1. SnS [Cmc21], sheet, 3 layers: r2SCAN+rVV10 calculated band gap 1.44 eV; vs experimental value: SnS (Pnma): optical gap 1.81 eV (film, 2 layers, 0.8 nm, optical absorbance)
2. K-Li-Bi compound KLi2Bi [#59]: rVV10 volume 29.1 Å³/atom
3. BaSnO3/LaY0.5Sc0.5O3 heterojunction, strained to BaSnO3 (001): a dielectric-dependent hybrid with spin–orbit coupling hole barrier from the first layer into the second -0.476 eV, calculated first layer's gap 3.031 eV, calculated second layer's gap 6.567 eV
4. Ca-Sc-Ni compound CaSc3Ni8 [#160]: r²SCAN colour CIELAB (L*) 83, colour CIELAB (a*) -1, colour CIELAB (b*) 7, colour CIELAB (C*) 7
5. RbYSTe [#160]: HISS calculated band gap 2.35 eV
6. LuY2Ni [Pnma]: r²SCAN net moment 0.14 μB/atom
7. NaTl5I6 (sodium thallium iodide) [#12]: r2SCAN shifted to the HSE06 gap with spin–orbit coupling calculated onset above band gap 0.10 eV, onset of direct absorption at 10 per μm 3.04 eV, direct absorption at 589 nm 0.00 per μm, efficiency of an ideal solar cell 0.5 μm thick by direct absorption 9.5 %
8. CaRhB4 (calcium rhodium boride) [#65]: r²SCAN wavelength (dip in reflectance) 420 nm, reflectance (dip in reflectance) 41 %
9. Li4HgP2 [R-3m]: MACE-MPA-0 (machine-learned potential) (remark: without LO-TO splitting) top optical phonon 356 cm-1
10. NaTl3Th2Te6 (sodium thallium thorium telluride) [#12]: r2SCAN+rVV10 energy above hull 3 meV/atom, cohesive energy 4.02 eV/atom, density 7.16 g/cm³, formation energy with spin-orbit coupling -0.995 eV/atom
11. chromium silicon telluride [#148]: r2SCAN+rVV10 elastic constant (C11) 103 GPa, elastic constant (C12) 24.0 GPa, elastic constant (C13) 11.9 GPa, elastic constant (C33) 28.6 GPa, elastic constant (C44) 9.4 GPa, elastic constant (C14) -0.1 GPa
12. Cu3NbS4(100)/Si(100) interface: r2SCAN+rVV10 shortest distance across 2.32 Å
13. HfMnB4 [Cmmm]: r²SCAN largest atomic moment 1.74 μB, magnetisation 0.00 T, size of the spin polarisation at Fermi level 0.00 %, lead of parallel spins over the best other order -29 meV per magnetic atom
14. Y-Hf-Co compound Y2HfCo2 [#71]: r²SCAN elastic constant (C44) 25.6 GPa, elastic constant (C55) 42.0 GPa, elastic constant (C66) 42.0 GPa
15. BiMg2ScO6 (bismuth magnesium scandium oxide) [#146], temp. 300 K: r²SCAN median free path (heat carriers) 91 nm, median speed (heat carriers) 3.6 km/s, median lifetime (heat carriers) 20 ps
16. Y-Pd-Ga compound YPdGa [#187]: r²SCAN mean Bader charge (Y) 1.74 e, mean Bader charge (Pd) -1.27 e, mean Bader charge (Ga) -0.47 e